DFT results

Crystal & Symmetry & Case & expt. & Functional & Remark & Result \\
\hline
Cu4Se3 & Fd-3m & - & - & DFT-r2SCAN & - & average Bader volume of Cu 14.5 Å^3; average Bader volume of Se 24.4 Å^3 \\
Ti2MoNi & No. 123 & - & - & PET-OMat-S (machine-learned potential) & - & K_0 157 GPa \\
BaCu4Al2 & No. 140 & - & - & DFT-r2SCAN & - & Fermi-level DOS projected onto Ba 5d orbitals (per eV per Ba atom) 0.71; Fermi-level DOS projected onto Cu 3d orbitals (per eV per Cu atom) 0.13; Fermi-level DOS projected onto Al 3p orbitals (per eV per Al atom) 0.78 \\
rock-salt RbF & Fm-3m & on the r2SCAN structure & optical gap = 9.5 eV (lowest absorption peak) & G0W0@HSE06 & - & calculated E_g^dir 10.52 eV \\
silicon monotelluride & No. 36 & - & - & r2SCAN + spin-orbit coupling & The undoped crystal's own electrons and holes change the coefficient by 10 μV/K or more up to 10¹⁸ per cm³ at 600 K and up to 10¹⁹ at 900 K, and the second set's often at heavier doping and lower temperature too. Those values, of which some even have their sign reversed, hang on the gap, and on giving electrons and holes the same relaxation time. r2SCAN usually makes a gap too narrow. HSE06 gives these bands a gap of 0.91 eV & relaxation-time-normalized electrical conductivity of the undoped crystal at 300 K 2.7e-05 ×10¹⁸ per Ω m s; relaxation-time-normalized electrical conductivity of the undoped crystal at 600 K 0.030 ×10¹⁸ per Ω m s; relaxation-time-normalized electrical conductivity of the undoped crystal at 900 K 0.39 ×10¹⁸ per Ω m s \\
MgNi4Al3 & No. 166 & - & - & DFT-r2SCAN & - & volume per atom 12.1 A^3/atom \\
CaZn2Bi2 & P-3m1 & - & - & r2SCAN+rVV10 & - & volume per atom 26.9 A^3/atom \\
Li2SnBr4 & No. 12 & - & - & DFT-HSE06 & - & calculated E_g^dir 3.15 eV; calculated energy gap including spin-orbit interaction 2.98 eV; calculated smallest same-k valence-to-conduction gap with SOC 3.08 eV \\
Co6PdRu & Pmm2 & - & - & DFT-r2SCAN & - & calculated E_g 0.00 eV \\
Sr3PtO6 & R-3 & - & - & DFT-r2SCAN & - & saturation magnetisation μ_0M_s 0.15 T; degree of spin polarisation at the Fermi energy -100 % \\
MnPd2Te2 & No. 72 & - & - & DFT-r2SCAN & - & largest sphere-integrated spin magnetisation 3.95 μB \\
NbNi4Rh (110) & No. 216 & terminated by a half layer of Ni, with NbNi2Rh beneath & - & DFT-r2SCAN & - & surface energy γ 2.60 J m⁻² \\
Ge2SbSe3 & No. 11 & - & - & r2SCAN+rVV10 & - & real dielectric function ε_1(633 nm) 15; imaginary relative permittivity (2nk) at 633 nm 8.8 \\
InAs3O9 & No. 9 & positive charge carriers (holes) & - & r2SCAN + spin-orbit coupling & - & peak thermoelectric power factor per relaxation time at 300 K 6.0 ×10¹⁰ W/(m K² s); peak thermoelectric power factor per relaxation time at 600 K 6.9 ×10¹⁰ W/(m K² s); peak thermoelectric power factor per relaxation time at 900 K 6.7 ×10¹⁰ W/(m K² s) \\
C6H8N2 & P21/c & - & - & r2SCAN+rVV10 & - & mean on-site force constant Φ_ii of C 802 N/m; mean on-site force constant Φ_ii of H 225 N/m; mean on-site force constant Φ_ii of N 594 N/m \\
CdI2-type VCl2 & P-3m1 & - & - & r2SCAN+U+rVV10 & - & valence-band separation E_v1 − E_v2 within the VBM spin channel 0.00 eV \\
KMgCoCl5 & No. 15 & - & - & r2SCAN+U+rVV10 & - & electric field gradient (EFG) V_zz at potassium nuclei 1.99 ×10²¹ V/m²; K quadrupolar asymmetry parameter η_Q 0.19; modulus of the potassium nuclear quadrupole coupling e²Qq/h 2.90 MHz; highest K NQR frequency 1.46 MHz; electric field gradient (EFG) V_zz at magnesium nuclei -1.44 ×10²¹ V/m²; Mg quadrupolar asymmetry parameter η_Q 0.49 \\
Mn2WO7 & No. 14 & - & - & r2SCAN+U+rVV10 & - & volume per atom 10.1 A^3/atom \\
ordered Ba0.5Sr0.5Se0.5S0.5 & No. 160 & - & - & r2SCAN+rVV10 & - & nearest-neighbour Sr–S distance 3.07 Å; nearest-neighbour Sr–Se distance 3.13 Å; nearest-neighbour Ba–S distance 3.18 Å \\
Ba10Ge7O3 & No. 187 & - & - & DFT-r2SCAN & - & first-neighbor distance r(Ge–Ge) 2.48 Å; nearest-neighbour Ba–O distance 2.60 Å; nearest-neighbour Ba–Ge distance 3.39 Å \\
amorphous Bi0.55Te0.45Ox & - & - & - & r2SCAN+rVV10 & a learned potential made the glass; this method failed its lab check; its conductivities tend to be low & thermal conductivity at 300 K from Allen-Feldman theory 0.477 W/m-K; thermal diffusivity at 300 K 0.237 mm²/s \\
TlLuTe2 & No. 166 & positive charge carriers (holes) & - & HSE06 + spin-orbit coupling & - & Seebeck coefficient S at T = 900 K and doping concentration 1e+18 cm⁻³ 346 μV/K; Seebeck coefficient S at T = 900 K and doping concentration 1e+19 cm⁻³ 235 μV/K; Seebeck coefficient S at T = 900 K and doping concentration 1e+20 cm⁻³ 90 μV/K \\
WFe2 & P63/mmc & (11-22) surface & - & DFT-r2SCAN & - & surface energy γ 2.87 J m⁻² \\
Fe4IrAl5 & No. 123 & +1.6% biaxial strain parallel to (001) & - & DFT-PBEsol & - & volume per atom 12.1 A^3/atom \\
MgLa2SiO6 & No. 87 & -2.4% biaxial strain parallel to (001) & - & DFT-r2SCAN & - & volume per atom 10.7 A^3/atom \\
CrRuFeGa & F-43m & - & - & DFT-PBEsol & - & volume per atom 12.2 A^3/atom \\
Ba2MnPoO6 & No. 225 & - & - & r2SCAN + spin-orbit coupling & - & anisotropy constant K 0.42 MJ/m³; E_MCA 0.38 meV per magnetic atom \\
FeNi5Pd6 & No. 10 & - & - & r2SCAN + spin-orbit coupling & - & spin-only saturation magnetization μ₀M_s 0.71 T \\
CaAlSbS & No. 160 & - & - & TASK & - & calculated E_g 2.62 eV \\
orthorhombic NH4BF4 & - & - & - & r2SCAN+rVV10 shifted to the HSE06 gap & - & refractive index n_a at 589 nm 1.38; refractive index at 589 nm for light polarized along b 1.37; refractive index at 589 nm for light polarized along c 1.38 \\
PbSn2Br6 & No. 166 & - & - & r2SCAN+rVV10 & - & effective mass of electrons in the (001) plane 0.34 mₑ; electron effective mass along c 9.2 mₑ \\
ordered BeSn0.5Ge0.5As2 & No. 82 & positive charge carriers (holes) & - & HSE06 + spin-orbit coupling & - & Seebeck coefficient S at T = 600 K and doping concentration 1e+18 cm⁻³ 520 μV/K; Seebeck coefficient S at T = 600 K and doping concentration 1e+19 cm⁻³ 329 μV/K; Seebeck coefficient S at T = 600 K and doping concentration 1e+20 cm⁻³ 166 μV/K; Seebeck coefficient S at T = 600 K and doping concentration 1e+21 cm⁻³ 64 μV/K \\